Calculated properties

CrScKBr$_{6}$ (C2/c, No. 15) by r2SCAN+U+rVV10 -> electron density of states mass 9.9 m_e, effective density of conduction states at 300 K 7.8e+20 per cm³, distance to the next conduction band of its spin 0.00 eV, distance to the conduction bottom of the other spin 0.61 eV, hole mass 29 m_e, hole density of states mass 8.3 m_e
Sn$_{3}$Y (Cmcm, No. 63), at 2 GPa by PET-OMat-S (machine-learned potential) -> shear modulus (Hill average) 30.04 GPa, Young's modulus (Hill average) 78.04 GPa, Poisson's ratio (Hill average) 0.299, longitudinal speed of sound in a polycrystal 3.855 km/s, transverse speed of sound in a polycrystal 2.065 km/s, elastic Debye temperature 231.1 K [measured: Sn3Y (Pm-3m) at ambient pressure: Debye temperature 210 K (calorimetric)]
RbCsGeOSe$_{2}$ (P$\bar{1}$, No. 2) by r2SCAN+rVV10 -> energy of formation -1.39 eV per atom
In$_{2}$TlCsBr$_{4}$ (P2/m, No. 10) by AM05 (remark: doubtful) -> hole mass (harmonic mean over directions) 1.148 m_e
SnRb$_{6}$F$_{12}$ (R$\bar{3}$, No. 148) by DFT-r2SCAN -> states at Fermi level with spin-orbit coupling 0.76 per eV per atom
Hg$_{2}$SiSe$_{4}$ (P$\bar{4}$2m, No. 111) by DFT-r2SCAN -> volume 27.6 Å³ per atom
GaAu$_{2}$TiLa (I$\bar{4}$m2, No. 119) by r2SCAN+SOC -> density of states within about 0.2 eV of the Fermi level 0.740 states/eV per atom
Bi$_{2}$Ti$_{6}$N (P$\bar{3}$m1, No. 164), neutral interstitial bismuth (Bi$_{i}$), 27-atom cell by DFT-r2SCAN -> density of states within about 0.4 eV of the Fermi level 0.775 states/eV per atom
RhNiNbTa (P4mm, No. 99) by DFT-r2SCAN -> field gradient Vzz (Rh) -11.8 ×10²¹ V/m², field gradient's asymmetry (Rh) 0.00
β-Si$_{3}$N$_{4}$, substitutional magnesium impurity at the silicon site (Mg$_{Si}$) by DFT-HSE06 (remark: further charges may be stable) -> transition level above valence band (0/-1) 0.67 eV, transition level below conduction band (0/-1) 5.10 eV, transition level above valence band (-1/-2) 1.45 eV, transition level below conduction band (-1/-2) 4.31 eV
LuF$_{3}$ (Pm$\bar{3}$m, No. 221) by DFT-r2SCAN -> distance to the next valence band 0.00 eV
Ba2MnAlN3 (Cmce) by DFT-r2SCAN -> energy of formation -0.89 eV per atom
Mg3Rh4Si (R-3m) by DFT-r2SCAN -> resistivity times mean free path along worst axis 13.3 ×10⁻¹⁶ Ω m²
Pd$_{2}$LaSrAs$_{2}$ (P$\bar{3}$m1, No. 164) by DFT-r2SCAN -> quadrupole coupling size (La) 4.78 MHz, highest NQR line (La) 1.02 MHz, field gradient Vzz (As) -10.2 ×10²¹ V/m², field gradient's asymmetry (As) 0.00, quadrupole coupling size (As) 76.5 MHz, highest NQR line (As) 38.2 MHz
junction between zinc telluride and Hg$_{0.6875}$Zn$_{0.3125}$S$_{0.25}$Te$_{0.75}$ (substrate: ZnTe(001)) by HSE06 with spin–orbit coupling -> electron barrier from the first layer into the second -1.562 eV, hole barrier from the first layer into the second -0.215 eV, calculated first layer's gap 1.989 eV, calculated second layer's gap 0.212 eV
amorphous C$_{31}$N$_{28}$Si$_{24}$H$_{17}$ (mass density 2.571 g cm⁻³) by r2SCAN+rVV10 (remark: a learned potential made the glass) -> pressure 1.2 GPa
Mg3In13 (P4/mmm) by DFT-r2SCAN -> mean Bader basin volume (Mg) 8.6 Å³, mean Bader basin volume (In) 28.5 Å³
chalcopyrite InLiTe$_{2}$ by DFT-PBEsol -> mean electron mass 0.19 electron masses
TaVSi4 (P2) by DFT-r2SCAN -> states at the Fermi level 0.41 per eV per atom
ZnPd$_{5}$Se (P4/mmm, No. 123) by HSE06 with spin–orbit coupling -> undoped conductivity over relaxation time (300 K) 190 ×10¹⁸ per Ω m s, undoped conductivity over relaxation time (600 K) 190 ×10¹⁸ per Ω m s, undoped conductivity over relaxation time (900 K) 200 ×10¹⁸ per Ω m s
YSrBO$_{4}$ (P2$_{1}$/m, No. 11) by DFT-r2SCAN -> hole mass (along b) 0.89 m_e, hole mass (at 22° from [101]) 7.2 m_e, hole mass (at 4° from [10−1]) 22 m_e
C$_{16}$H$_{14}$FeN$_{6}$S$_{4}$ (P$\bar{1}$, No. 2) by r2SCAN+rVV10 -> elastic constant (C11) 35.1 GPa, elastic constant (C12) 13.7 GPa, elastic constant (C13) 15.8 GPa, elastic constant (C22) 33.7 GPa, elastic constant (C23) 14.7 GPa, elastic constant (C33) 22.0 GPa
Mn$_{2}$KCs$_{2}$Cl$_{7}$ (I4/mmm, No. 139) by r2SCAN+U+rVV10 -> hole mass (in the ab plane) 7.8 m_e, hole mass (along c) 6.3 m_e
Cd$_{2}$LiK$_{3}$F$_{9}$ (P$\bar{3}$m1, No. 164) by DFT-HSE06 -> sizes of the largest moments within atomic spheres (Cd) 0.12 μB, sizes of the largest moments within atomic spheres (F) 0.11 μB
Al$_{12}$SrO$_{19}$ (P6$_{3}$mc, No. 186) by DFT-r2SCAN (remark: without LO-TO splitting) -> top optical phonon 888 cm⁻¹
CdNa$_{2}$SiO$_{4}$ (I$\bar{4}$, No. 82) by DFT-r2SCAN -> field gradient Vzz (Cd) -1.10 ×10²¹ V/m², field gradient's asymmetry (Cd) 0.00, field gradient Vzz (Si) 0.53 ×10²¹ V/m², field gradient's asymmetry (Si) 0.00, field gradient Vzz (O) 5.42 ×10²¹ V/m², field gradient's asymmetry (O) 0.65
MgI$_{2}$·8H$_{2}$O (Cmce, No. 64) by r2SCAN+rVV10 shifted to the HSE06 gap -> refractive index at long wavelengths 1.61, electronic permittivity 2.60, refractive index at 589 nm 1.64, birefringence at long wavelengths 0.038, birefringence at 589 nm 0.038, Abbe number 34
SnIn$_{2}$ZnO$_{6}$ (R3, No. 146), +2.4% uniaxial strain along [0001] by DFT-PBEsol (remark: without LO-TO splitting) -> top optical phonon 602 cm⁻¹
MnPtCuZn (F-43m) by DFT-r2SCAN -> energy of formation -0.37 eV per atom
PaCeTe$_{4}$ (Imm2, No. 44) by r2SCAN+rVV10 -> energy of formation -1.29 eV per atom
ordered Na$_{0.5}$Li$_{1.5}$Ge (Pnma, No. 62), (001) face, Li termination above Li by DFT-r2SCAN -> work function 2.91 eV
NiPb$_{2}$LiO$_{6}$ (P1, No. 1) by r2SCAN+U -> sizes of spin moments (with spin-orbit coupling, Ni) 0.97 μB, net spin moment (with spin-orbit coupling) 1.00 μB per formula unit